Measured properties

Task: give the experimental result for NdPdCd (P-62m, 9 atoms per cell, powder X-ray diffraction).
Answer: volume of the unit cell 203.3 Å³, or 22.59 Å³ per atom

Q: What volume of the unit cell has been measured for GeSb2Te4 (trigonal, R-3m, hexagonal axes, Z = 3)?
A: 641.3 Å³, or 30.54 Å³ per atom.